Measured properties

Ca (β, hcp, P63/mmc, 2 atoms per cell, high-temperature phase) by measurement -> unit cell volume 87 Å³
AgBi2S3Cl (P21/m, Z = 2, diffraction) by measurement -> unit cell volume 327 Å³
URh2Si2 (ThCr2Si2 type, I4/mmm, 10 atoms per cell) by measurement -> unit cell volume 161 Å³
LaTiNbBi2O9 (Pbam, 56 atoms per cell, diffraction) by measurement -> unit cell volume 739 Å³
V3ZnO8 (Iba2, 96 atoms per cell, diffraction) by measurement -> unit cell volume 1190 Å³
BaMn2As2 (ThCr2Si2-type tetragonal, I4/mmm, Z = 2, powder X-ray diffraction) by measurement -> unit cell volume 233 Å³
Gd3SbO3 (C2/m, Z = 4, 293 K, diffraction) by measurement -> unit cell volume 540 Å³
C2H2OBr (Pbca, 48 atoms per cell, 298 K, diffraction) by measurement -> unit cell volume 664 Å³
CeNiAl (ZrNiAl type, P-62m, 9 atoms per cell) by measurement -> unit cell volume 170 Å³
Bi (hexagonal axes, R-3m, hexagonal axes, 6 atoms per cell, polycrystal, phase in warm-pressed Si-Pb-Bi compact, X-ray diffraction) by measurement -> unit cell volume 212 Å³
Ta (Im-3m, 2 atoms per cell, polycrystal, arc melted) by measurement -> unit cell volume 36 Å³
SrB4O7 (Pmn21, Z = 2, diffraction) by measurement -> unit cell volume 201 Å³